Calculated properties

crystal & symmetry & case & functional & remark & result & lab value \\
\hline
(CO$_{2}$)(PF$_{5}$)$_{2}$ & R$\bar{3}$m, No. 166 & - & r2SCAN+rVV10 & - & total magnetic moment per atom 0.00 Bohr magnetons per atom & - \\
Mn$_{2}$SnSe$_{4}$ & Pnma, No. 62 & - & r2SCAN+rVV10 & - & stiffness matrix element C$_{11}$ 78.5 GPa; stiffness matrix element C$_{12}$ 35.4 GPa; stiffness matrix element C$_{13}$ 31.9 GPa; stiffness matrix element C$_{22}$ 77.2 GPa; stiffness matrix element C$_{23}$ 31.0 GPa; stiffness matrix element C$_{33}$ 118 GPa & - \\
LiCu2P2 & I4/mmm & - & r²SCAN & - & mean atomic volume 14.1 A^3/atom & volume = 14.43 Å³/atom (diffraction) \\
ordered In$_{1.5}$Al$_{0.5}$Se$_{3}$ & R3, No. 146 & - & r2SCAN+SOC & - & calculated minimum vertical band gap 0.316 eV & - \\
YSc$_{3}$Al$_{4}$Sn$_{4}$ & Cm, No. 8 & - & r²SCAN & - & mean atomic volume 21.8 A^3/atom & - \\
BaYMnS4 & P-1 & - & r²SCAN & - & pressure derivative of the band gap 25.7 meV/GPa; calculated dE_g/d ln V -0.97 eV; calculated V(∂E$_{g}$^dir/∂V) -1.13 eV; normalized volume derivative of the magnetic moment, (V/M)(dM/dV) 0.02; bulk modulus B 37.7 GPa & - \\
ordered InP$_{0.375}$As$_{0.5}$Sb$_{0.125}$ & R3m, No. 160 & Cu$_{\mathrm{i}}^{0}$ center, supercell size: 48 atoms & GGA-PBEsol & - & calculated energy separation between the highest filled and lowest empty states 0.000 eV & - \\
Fe$_{4}$Pt$_{4}$Ni & I4/mmm, No. 139 & (110) surface plane, film 11.4 angstroms in thickness & GGA-PBEsol & - & workfunction 4.98 eV & - \\
ThRb2F6 & #189 & Rb(i) & r2SCAN with HSE06 band edges & further charges may be stable & 300 K emission peak width (FWHM) for capture of a VBM hole by the 0 charge state 0.72 eV & - \\
VRuIrPt & Pmmm, No. 47 & - & r²SCAN & - & volume-specific absorption cross-section σ$_{abs}$/V of a small sphere in H₂O (400–700 nm) 6.1 μm²/μm³; volume-specific absorption cross-section σ$_{abs}$/V of a small sphere in H₂O (700–1350 nm) 2.2 μm²/μm³ & - \\
ZrNi$_{12}$ & I4/mmm, No. 139 & - & r²SCAN & - & zirconium electric field gradient (V$_{zz}$) -0.50 ×10²¹ V/m²; asymmetry parameter of the electric field gradient at Zr 0.00; magnitude of the Zr quadrupole coupling constant 2.12 MHz; highest pure quadrupole resonance frequency of zirconium 0.635 MHz & - \\
CdIn$_{2}$Se$_{4}$ & I$\bar{4}$2m, No. 121 & holes in the valence band & HSE06 with spin–orbit coupling & - & max. power factor/τ (T = 300 K) 7.8 ×10¹⁰ W/(m K² s); max. power factor/τ (T = 600 K) 27 ×10¹⁰ W/(m K² s); max. power factor/τ (T = 900 K) 49 ×10¹⁰ W/(m K² s) & - \\